According to r²SCAN+rVV10, Ba₂Ag₃ZnSb₄ (P4̄m2, no. 115) has an energy above the ground-state hull of 19 meV per atom, an E_coh per atom of 3.27 eV atom⁻¹, a DOS at the Fermi level of 0.16 per eV per atom, a bare Sommerfeld coefficient of 3.8 mJ/(mol K²), a density of 7.16 g/cm³ and a formation energy E_f calculated with spin–orbit coupling (SOC) of -0.585 eV atom⁻¹.
According to PBEsol+DMFT, YFeIrSi₂ (I4̄m2, no. 119) has an electronic specific heat coefficient of 6.145 mJ/(mol K²).
At the r2SCAN level, MgZr2Al (P4/mmm) shows an energy above the ground-state hull of 95 meV per atom, an E_coh per atom of 4.38 eV atom⁻¹, a DOS at the Fermi level of 0.89 per eV per atom, a bare Sommerfeld coefficient of 8.40 mJ/(mol K²) and a density of 4.74 g/cm³.
According to r2SCAN, NbWMo₂ (Immm, no. 71) has an energy above the ground-state hull of 43 meV per atom, an E_coh per atom of 6.48 eV atom⁻¹, a DOS at the Fermi level of 0.41 per eV per atom, a bare Sommerfeld coefficient of 3.84 mJ/(mol K²), a density of 11.99 g/cm³ and a formation energy E_f calculated with spin–orbit coupling (SOC) of -0.057 eV atom⁻¹.
According to r2SCAN, La₃CuAl₃ (C2/m, no. 12) has an energy above the ground-state hull of 57 meV per atom, an E_coh per atom of 4.16 eV atom⁻¹, a DOS at the Fermi level of 0.65 per eV per atom, a bare Sommerfeld coefficient of 10.71 mJ/(mol K²) and a density of 5.38 g/cm³.
According to r2SCAN, Ir₃Te₄Se₂ (C2/m, no. 12) has an energy above the ground-state hull of 69 meV per atom, an E_coh per atom of 4.25 eV atom⁻¹, a DOS at the Fermi level of 0.39 per eV per atom, a bare Sommerfeld coefficient of 8.19 mJ/(mol K²), a density of 10.1 g/cm³ and a formation energy E_f calculated with spin–orbit coupling (SOC) of -0.290 eV atom⁻¹.
According to r²SCAN+rVV10, amorphous In92Hf8 oxide (remark: a learned potential made the glass) has a vibrational entropy at 300 K of 2.71 k_B per atom and an E_ZPE of 60.1 meV per atom.
At the PBEsol+DMFT level, Zr₂NiIr₃ (R3̄m, no. 166) shows an electronic specific heat coefficient of 15.642 mJ/(mol K²).
At the r2SCAN level, amorphous W₇₈Ti₂₂ alloy (remark: a learned potential made the glass; some cells are partly ordered) shows a DOS at the Fermi level of 0.77 per eV per atom and a Sommerfeld parameter γ without mass enhancement of 2.2 ×10⁻⁴ k_B/K per atom.
At the r2SCAN level, Sr3Au6Ge2Si (P-3m1) shows an energy above the ground-state hull of 106 meV per atom, an E_coh per atom of 3.74 eV atom⁻¹, a DOS at the Fermi level of 0.36 per eV per atom, a bare Sommerfeld coefficient of 10.2 mJ/(mol K²), a density of 9.02 g/cm³ and a formation energy E_f calculated with spin–orbit coupling (SOC) of -0.544 eV atom⁻¹.
At the PBEsol+DMFT level, delafossite RhPdO₂ (uniaxial [0001] strain of -1.6%) shows an electronic specific heat coefficient of 1.820 mJ/(mol K²).
At the r2SCAN level, Y₃Cu₃Sb₄ (I4̄3d, no. 220) shows a Cv (T = 50 K) of 93 J/(mol K), a Cv (T = 100 K) of 184 J/(mol K), a Cv (T = 200 K) of 230 J/(mol K), a Cv (T = 298 K) of 240 J/(mol K), a Cv (T = 600 K) of 247 J/(mol K) and a Cv (T = 1000 K) of 249 J/(mol K).
According to PBEsol+DMFT, Zr₂CoNi (P2₁/m, no. 11) (4 GPa) has an electronic specific heat coefficient of 9.284 mJ/(mol K²).
According to r²SCAN, harmonic, at constant volume, calcite-type MgCO₃ has a harmonic heat capacity C_V at 298 K (r2SCAN) of 74.0 J/(mol K). As measured, MgCO3 (R-3c) has a heat capacity of 75.5 J/(mol K) (298.15 K, evaluated table of thermochemical data).
According to r2SCAN, TiNbFe₄ (F4̄3m, no. 216) has an energy above the ground-state hull of 15 meV per atom, an E_coh per atom of 5.07 eV atom⁻¹, a DOS at the Fermi level of 0.82 per eV per atom, a bare Sommerfeld coefficient of 11.64 mJ/(mol K²) and a density of 7.52 g/cm³.
At the r²SCAN+rVV10, harmonic level, AgHg₂GaTe₄ (I4̄2m, no. 121) shows an upper-to-lower edge frequency ratio of the lowest phonon band gap (r2SCAN, 1 if no gap) of 1.15, a zero-point energy (r2SCAN) of 18.6 meV per atom and an entropy of lattice vibrations at 298 K at the r2SCAN level of 395.2 J/(mol K).